DFT results

formula, space group, measured, method, result
ThCr2Si2-type SmCo₂Si₂, -, -, r²SCAN, energy above hull 0.0 meV/atom; states at Fermi level 0.46 per eV per atom; unenhanced Sommerfeld coefficient 5.40 mJ/(mol K²); density 7.23 g/cm³
Hf6NbSn2, P-62m, -, r²SCAN, energy above hull 57 meV/atom; cohesive energy 5.88 eV/atom; states at Fermi level 0.50 per eV per atom; unenhanced Sommerfeld coefficient 10.71 mJ/(mol K²); density 11.74 g/cm³; formation energy with spin-orbit coupling -0.201 eV/atom
Ra₂EuUO₆, P2₁/c, -, r²SCAN, cohesive energy 6.10 eV/atom; states at Fermi level 1.08 per eV per atom; unenhanced Sommerfeld coefficient 25.5 mJ/(mol K²); density 8.86 g/cm³; formation energy with spin-orbit coupling -3.359 eV/atom
PdGeBi, C2/m, -, r²SCAN, energy above hull 110 meV/atom; cohesive energy 3.59 eV/atom; states at Fermi level 0.34 per eV per atom; unenhanced Sommerfeld coefficient 2.43 mJ/(mol K²); density 9.59 g/cm³; formation energy with spin-orbit coupling -0.149 eV/atom
Y3ScTe4, Cmmm, -, r²SCAN+rVV10, energy above hull 54 meV/atom; cohesive energy 4.88 eV/atom; states at Fermi level 0.66 per eV per atom; unenhanced Sommerfeld coefficient 12.40 mJ/(mol K²); density 6.09 g/cm³; formation energy with spin-orbit coupling -1.461 eV/atom
InAl2Sb3, Cc, -, r²SCAN+rVV10, isochoric heat capacity (50 K) 52.8 J/(mol K); isochoric heat capacity (100 K) 93.0 J/(mol K); isochoric heat capacity (200 K) 128.4 J/(mol K); isochoric heat capacity (298 K) 139.2 J/(mol K); isochoric heat capacity (600 K) 147.0 J/(mol K); isochoric heat capacity (1000 K) 148.8 J/(mol K)
ZrNbCoSi₂, I4̄m2, -, PBEsol+DMFT, electronic heat capacity coefficient γ 31.845 mJ/(mol K²)
hexagonal VB₂, -, "Sommerfeld coefficient 3.99 mJ/(mol K²) (from the heat capacity, on a strongly textured, nearly single-crystalline sample)", PBEsol+DMFT, electronic heat capacity coefficient γ 3.513 mJ/(mol K²)
LaRu₄Sb₁₂, Im3̄, Sommerfeld coefficient 37.1 mJ/(mol K²), r²SCAN, energy above hull 0.0 meV/atom; cohesive energy 3.92 eV/atom; states at Fermi level 0.49 per eV per atom; unenhanced Sommerfeld coefficient 19.4 mJ/(mol K²); density 8.18 g/cm³; formation energy with spin-orbit coupling -0.412 eV/atom
Y2RuIr3Ge4, P-4m2, -, r²SCAN, energy above hull 35 meV/atom; cohesive energy 5.94 eV/atom; states at Fermi level 0.44 per eV per atom; unenhanced Sommerfeld coefficient 10.4 mJ/(mol K²); density 10.73 g/cm³; formation energy with spin-orbit coupling -0.789 eV/atom
Ta₄NbRh₅, P4/mmm, -, r²SCAN, energy above hull 27 meV/atom; cohesive energy 7.04 eV/atom; states at Fermi level 0.71 per eV per atom; unenhanced Sommerfeld coefficient 16.8 mJ/(mol K²); density 14.15 g/cm³; formation energy with spin-orbit coupling -0.494 eV/atom
NdFeGe₂, P1̄, -, r²SCAN, energy above hull 52 meV/atom; states at Fermi level 0.41 per eV per atom; unenhanced Sommerfeld coefficient 3.84 mJ/(mol K²); density 7.40 g/cm³; net moment without 4f moments 0.00 μB per formula unit
Hf₃N₂, P3̄m1, -, r²SCAN, energy above hull 98 meV/atom; cohesive energy 7.24 eV/atom; states at Fermi level 0.51 per eV per atom; unenhanced Sommerfeld coefficient 5.95 mJ/(mol K²); density 13.54 g/cm³; formation energy with spin-orbit coupling -1.509 eV/atom
Rh₂Ni₂AsP, P4mm, -, PBEsol+DMFT, electronic heat capacity coefficient γ 2.136 mJ/(mol K²)
Mo3N2, R-3m, -, PBEsol+DMFT, electronic heat capacity coefficient γ 7.470 mJ/(mol K²)
Mn₄CoRu, Cmmm, -, r²SCAN, energy above hull 80 meV/atom; cohesive energy 4.09 eV/atom; states at Fermi level 0.52 per eV per atom; unenhanced Sommerfeld coefficient 7.32 mJ/(mol K²); density 7.96 g/cm³